Calculated properties

formula & space group & case & functional & bulk modulus [GPa] & experimental value \\
\hline
NbRuP & Pnma & - & DFT (r2SCAN) & 267 & - \\
ZrNbMoMn₃ & P6₃mc, No. 186 & - & DFT (r2SCAN) & 128 & - \\
Nb2SiC & P63/mmc & - & DFT (r2SCAN) & 217 & - \\
delafossite CoPdO₂ & - & - & optB86b-vdW & 217 & bulk modulus = 224 GPa (delafossite, 3rd-order Birch-Murnaghan fit, high-pressure XRD) \\
Ca4MgIn & C2/m & - & DFT (r2SCAN) & 25 & - \\
NiPdAl₂ & P4/mmm, No. 123 & - & DFT (r2SCAN) & 174 & - \\
Li₂SO₄ & Cmcm, No. 63 & - & DFT (r2SCAN) & 62 & Li2SO4 (fcc, Fm-3m): bulk modulus = 19.7 GPa (single crystal, 920 K, calculated from measured elastic constants, Brillouin scattering) \\
Bi₂NiZrO₆ & P2₁/c, No. 14 & - & r2SCAN+U & 156 & - \\
CaHf₂N₃ & P6₃/mmc, No. 194 & - & DFT (r2SCAN) & 205 & - \\
rocksalt BaSe & - & - & PBE+D3 & 39 & bulk modulus = 41.5 GPa \\
Y₈CAs₃Te₄ & R3̄m, No. 166 & - & r2SCAN+rVV10 & 78 & - \\
LuFeAl₂ & Cmcm, No. 63 & - & DFT-PBEsol & 98 & - \\
η-carbide-type Ti₄Cu₂O & - & - & DFT (r2SCAN) & 166 & - \\
In2CrVO6 & R3 & - & r2SCAN+U & 195 & - \\
Co₇Al₃ & C2/m, No. 12 & - & DFT (r2SCAN) & 178 & - \\
CaTaIr & P4/nmm, No. 129 & - & PET-MAD-S 1.6 (machine-learned potential) & 83 & - \\
CdTiAlGa & Pmmm & 3 + 3 superlattice & DFT (r2SCAN) & 105 & - \\
AgCuZnSiTe₄ & I4̄, No. 82 & - & r2SCAN+rVV10 & 55 & - \\
Y4CBiSb & Cmcm & - & r2SCAN+rVV10 & 71 & - \\
YbAs & Fm3̄m, No. 225 & - & revPBE+D3 & 65 & bulk modulus = 85 GPa (295 K, synchrotron powder X-ray diffraction under pressure) \\
Nb2Ni3Si & R-3m & - & DFT (r2SCAN) & 224 & - \\
MgGa₂Se₄ & P4̄2m, No. 111 & - & r2SCAN+rVV10 & 45 & - \\
CdZn₂Se₃ & Cc, No. 9 & - & r2SCAN+rVV10 & 63 & - \\
V₂₀GaSi₄C₇ & Cmm2, No. 35 & - & DFT (r2SCAN) & 242 & - \\